In the lab, ScAlCO (R-3m) shows a volume of 11.55 Å³/atom (293 K, diffraction).
Task: estimate the r2SCAN result for ScAlCO (space group No. 166).
Answer: volume per atom 12 Å³/atom

Task: estimate the r²SCAN+rVV10 result for ScH (space group F-43m).
Answer: max. atomic moment 0.04 μB, saturation magnetisation μ_0M_s 0.06 T, magnitude of the spin polarization at the Fermi level 74 % and lowest energy among non-FM spin configurations, referenced to FM 6 meV per magnetic atom